Within r²SCAN, Hf3MnZr2 [Cmmm, No. 65] is found to have a theoretical Eg of 0.00 eV.
Y3CuSiSe7 [P63] was studied in r²SCAN, where its Y 4d electron count per atom (filled states) equals 1.8, its Cu 3d electron count per atom (filled states) equals 9.7, its occupied Cu 3d band center relative to the valence band maximum equals -1.77 eV, its Si 3p electron count per atom (filled states) equals 2.3, its Se 4p electron count per atom (filled states) equals 4.7 and its occupied Se 4p band center relative to the valence band maximum equals -2.64 eV.
Ca6O8Ti [Fm-3m, No. 225] was studied in a hybrid's calculation of manganese's light (HSE06 ΔSCF on r²SCAN+U's structure, scaled to measurement), where its emission energy Eem of Mn²⁺ equals 1.961 eV.
half-Heusler HoNiSb was studied in optB86b-vdW, where its formation energy per atom equals -0.93 eV atom⁻¹.
molybdenum antimonide [Im-3m, No. 229] was studied in LDA, where its spin magnetic moment of Mo equals 0.00 μB.
Within r²SCAN+U+rVV10, UTiBr6 [C2/m] is found to have a mean Bader atomic volume of uranium of 20.5 Å3, a mean Bader atomic volume of titanium of 11.9 Å3 and a mean Bader atomic volume of bromine of 36.2 Å3.
Within r²SCAN+rVV10, Ag2Cl12Pb5 [C2/m, No. 12] is found to have a closest Ag–Cl contact distance of 2.63 Å and a closest Pb–Cl contact distance of 2.77 Å.
Within r²SCAN+rVV10, GdI [R-3m] is found to have a magnetization of 1.29 T and a Fermi-level spin polarization of -57 %.
Within r²SCAN+rVV10, C12H12NaO12Y [C222_1, No. 20] is found to have an E_exf (unrelaxed layer) of 245.1 meV/Å², a bulk interlayer spacing of 15.15 Å and a shortest interlayer contact distance d_min of 1.59 Å.
zirconium titanate [P2_1/c, No. 14] was studied in r²SCAN, where its average electron effective mass equals 1.20 m0.
N4Na2NpTa [P2/m, No. 10] was studied in r²SCAN, where its atomic volume equals 13.2 A^3/atom.
Na2Se3Si [Cmc2_1, No. 36] ((001) biaxial strain, ε∥ = +1%, ε⊥ = 0) was studied in GGA-PBEsol, where its hole eff. mass (directional harmonic avg.) equals 1.000 m0, its strain energy Es equals 0.801 meV/atom and its mean in-plane stress σ∥ (positive = tensile) equals 0.604 GPa.
BiMnO3 [C2/c] was studied in r²SCAN+U, where its heat capacity per unit mass at constant volume and 298 K equals 0.327 J/g·K.
AgLiO6Ta2 [R3, No. 146] was studied in HSE06+BSE, where its binding energy of the lowest Q = 0 exciton equals 0.392 eV, its lowest bright exciton energy equals 3.615 eV and its index of refraction n at a wavelength of 589 nm accounting for electron-hole attraction equals 2.305.
B2CHoRh2 [I4/mmm, No. 139] was studied in r²SCAN, where its unscreened Drude plasma energy equals 4.75 eV, its smallest principal Drude plasma energy ħω_p equals 4.41 eV, its lowest plasmon frequency equals 14.77 eV, its solar absorptivity of the opaque material equals 45 %, its visible light transmission (VLT) through a 10 nm film equals 25 % and its spectral extent of optical hyperbolicity equals 0.00 eV.
Within r²SCAN+rVV10 with HSE06 band edges, P63/mmc MoTe2(0001) on Pa-3 MgSe2(110) is found to have a ΔEv (MoTe2 relative to MgSe2) of 0.66 eV and a ΔEc (MoTe2 relative to MgSe2) of -0.79 eV.
C3H4N4 [P-1, No. 2] was studied in r²SCAN+rVV10, where its averaged C self-IFC equals 823 N/m, its averaged H self-IFC equals 238 N/m and its averaged N self-IFC equals 652 N/m.
Within r²SCAN+rVV10, amorphous Ta0.73Ti0.19Zr0.08Ox (remark: a learned potential made the glass) is found to have a specific heat capacity in the harmonic approximation at 500 K of 0.395 J/g·K and a specific heat capacity in the harmonic approximation at 600 K of 0.410 J/g·K.
Within r²SCAN+rVV10, LiO6TaTe [R3, No. 146] is found to have an atomic volume of 11.2 A^3/atom.
inverse spinel magnesium cobaltite [Imma, No. 74] was studied in HSE, where its theoretical min. direct gap equals 2.54 eV.
AcFePuO6 [P312] was studied in r²SCAN+U, where its absolute value of the spin moment μS at the Fe site (SOC included) equals 3.98 μB, its absolute value of the spin moment μS at the Pu site (SOC included) equals 1.99 μB and its net spin magnetisation including spin-orbit coupling equals 6.91 μB per formula unit.
Within r²SCAN+rVV10, CsErSe3Zn [Cmcm, No. 63] is found to have an electron m* (∥ a) of 0.25 m0, an effective electron mass in the c direction of 1.3 m0 and an electron effective mass me* along the b direction of 2.2 m0.
Within r²SCAN+rVV10, the (2 1 2) surface plane of meyerhofferite (CaB3O3(OH)5·H2O) (top layer H, then OH (out of BO3H3), CaOH2 (out of CaBO3H2), a half-occupied layer of O, H, a half-occupied layer of O, BO2 (out of CaBO3H2), BO, BO3H3, 2 H, BO2H2 (out of BO3H3), BO, CaBO3H2, 2 O and H) is found to have a height of occupied surface states above the valence-band maximum (VBM) of 0.24 eV and a tensile surface stress τ averaged over in-plane directions of 0.2 N/m.
Within r²SCAN+rVV10, BiMgNa [P4/nmm, No. 129] is found to have a distance to the convex hull of 0.0 meV/atom, a cohesive energy per atom of 2.35 eV atom⁻¹, a volumetric mass density of 4.99 g/cm³ and a formation energy per atom including spin-orbit coupling of -0.498 eV atom⁻¹.